Q: What does HSE06 hybrid DFT give for the (100) facet of Ga2S3 (gallium sesquisulfide) [Imm2, orthorhombic] (12.6 Å film)?
A: The VBM depth below vacuum is 6.65 eV.

Task: estimate the r2SCAN meta-GGA result for NiAg7OF [P-3m1, trigonal].
Answer: ρ 9.24 g cm⁻³, E_compound − E_competing phases 52 meV per atom, cohesive energy 3.29 eV/atom and D(EF) 0.19 per eV per atom

In experiments on unstrained Mo (Im-3m), the resistivity is 5.17 μΩ cm (273 K).
Q: What does r2SCAN meta-GGA give for body-centered cubic molybdenum (+4.5% shear strain between [001] and [110])?
A: The room-temperature resistivity is 5.5 μΩ·cm.

Q: What does r2SCAN meta-GGA give for GdInF6 [R-3, rhombohedral]?
A: The maximum local magnetic moment is 6.84 μB, the net magnetization is 0.54 T and the magnetic energy difference ΔE = E_other − EFM (lowest-energy other order) is 0.0 meV per magnetic atom.

Task: estimate the isotropic Eliashberg theory in PBEsol result for IrPtP [F-43m].
Answer: isotropic Eliashberg Tc 5.2 K

Q: What does r2SCAN meta-GGA give for K2BaOTe [Cmcm, orthorhombic]?
A: The V/N is 31.0 A^3/atom.

Q: What does DFT (PBEsol) give for Zr substituting for Hf in C15 HfW2 [Fd-3m] (1 in 8)?
A: The substitution energy is 0.06 eV.

Experiment gives NaMnSi2O6 (C2/c) a density of 3.61 g/cm³ (namansilite (pyroxene)).
Q: What does r2SCAN+rVV10 give for namansilite (NaMnSi2O6)?
A: The ρ is 3.64 g cm⁻³, the E_compound − E_competing phases is -24 meV per atom and the cohesive energy is 5.85 eV/atom.

Task: estimate the r2SCAN meta-GGA result for K3NaPb4O6 [R3, rhombohedral].
Answer: ρ 6.16 g cm⁻³, E_compound − E_competing phases 16 meV per atom and cohesive energy 3.68 eV/atom

Experiment gives KScO2 (α-NaFeO2 type, R-3m) a density of 3.46 g/cm³ (powder).
Q: What does r2SCAN meta-GGA give for KScO2 [I-42d]?
A: The ρ is 2.72 g cm⁻³, the E_compound − E_competing phases is 101 meV per atom and the cohesive energy is 5.56 eV/atom.

In the lab, TiO2 (I41/amd) shows a band gap of 3.3 eV (anatase, approximate value).
Task: estimate the AM05 result for anatase TiO2 [I41/amd].
Answer: calculated bandgap energy 2.12 eV

In experiments on MgSiO3 (R-3) at ambient pressure, the highest zone-centre phonon is 802 cm⁻¹ (powder, 293 K, Raman spectroscopy).
Q: What does DFT (PBEsol) give for ilmenite-type magnesium metasilicate (at 3 GPa) (remark: without LO-TO splitting)?
A: The highest optical phonon frequency at Γ is 790 1/cm.

Q: What does MACE-MPA-0 (machine-learned potential) give for NaLaZr2O6 [Amm2, orthorhombic] (remark: without LO-TO splitting)?
A: The highest optical phonon frequency at Γ is 775 1/cm.

Task: estimate the HSE06 hybrid DFT result for PdAu2TiO6 [C2/m, monoclinic].
Answer: calculated lowest direct bandgap 1.40 eV

Q: What does DFT (PBEsol) give for the (010) surface of In2GaAlP4 [Cm] (8.0 Å film)?
A: The VBM depth below vacuum is 5.52 eV.

When YS (Fm-3m) is measured, the volume is 20.65 Å³/atom (diffraction).
Q: What does DFT (PBEsol) give for rock-salt YS [Fm-3m]?
A: The V/N is 20.3 A^3/atom.

Task: estimate the DFT (PBE) result for MnFe2CoB4 [Pm, monoclinic].
Answer: E_f -0.39 eV/atom

Q: What does DFT (PBE) give for BaBeNH [Pmc21, orthorhombic]?
A: The net magnetic moment μ is 0.00 Bohr magnetons per atom.

Task: estimate the r2SCAN meta-GGA result for Zn4In2O7 [P63/mmc].
Answer: vertical energy spacing from the valence band edge to the next band below 0.00 eV, minimum interband spacing to the next-higher band over near-edge electron states 0.13 eV, smallest separation ΔE_min to the next band for near-edge hole states 0.00 eV, energy separation between the CBM and the opposite-spin conduction band edge 0.00 eV and depth of the highest opposite-spin valence state below the valence band maximum 0.00 eV

Q: What does r2SCAN meta-GGA give for 2H delafossite silver aluminum oxide?
A: The E_f is -2.18 eV/atom.

Q: What does r2SCAN+rVV10 give for LiTlPo [R-3m, rhombohedral]?
A: The E_f is -0.56 eV/atom.

Q: What does PBE0@PBE give for CsAlSeTe [Fmmm, orthorhombic] (+3% uniaxial strain along [010])?
A: The calculated minimum direct band gap is 3.780 eV.

Q: What does DFT (PBE) give for Hf4Ta2O13 [P-1, triclinic]?
A: The calculated bandgap energy is 2.91 eV.

Task: estimate the r2SCAN+rVV10 result for K4H2Cl [R-3m, rhombohedral].
Answer: minimum ħω_p over polarizations 0.02 eV, flat-surface solar absorptance 73 %, localized surface plasmon resonance quality factor −ε1/ε2 at 633 nm 0.00 and reflectance at 633 nm 12 %

Q: What does optB86b-vdW give for In2IBr [Pmma]?
A: The calculated bandgap energy is 1.12 eV.

Task: estimate the r2SCAN meta-GGA result for Li3OsO4 [P2/c, monoclinic].
Answer: ρ 6.33 g cm⁻³ and cohesive energy 4.82 eV/atom

Task: estimate the r2SCAN meta-GGA result for CeFeCoB6 [Imm2, orthorhombic].
Answer: G 177 GPa and Young's modulus 422 GPa

Q: What does r2SCAN meta-GGA give for SrRh6Tl4 [P-6m2, hexagonal]?
A: The ρ is 11.67 g cm⁻³, the cohesive energy is 3.81 eV/atom and the D(EF) is 0.94 per eV per atom.

Q: What does r2SCAN meta-GGA give for TiGe2O6 [Pbcn]?
A: The net magnetic moment μ is 0.00 Bohr magnetons per atom.

Q: What does r2SCAN meta-GGA give for CaCo2Zn2 [I4/mmm, tetragonal]?
A: The maximum local magnetic moment is 1.59 μB, the net magnetization is 0.00 T, the absolute spin polarisation at the Fermi level is 0.0 % and the magnetic energy difference ΔE = E_other − EFM (lowest-energy other order) is -10.6 meV per magnetic atom.

Experiment gives SnO2 (P42/mnm) a formation enthalpy of -138.8 kcal/mol (rutile).
Q: What does BLYP give for rutile stannic oxide [P42/mnm, tetragonal] (started as Pnnm)?
A: The E_f is -1.64 eV/atom.

Task: estimate the r2SCAN meta-GGA result for Li6Zn5O8 [P1, triclinic].
Answer: E_compound − E_competing phases 47 meV per atom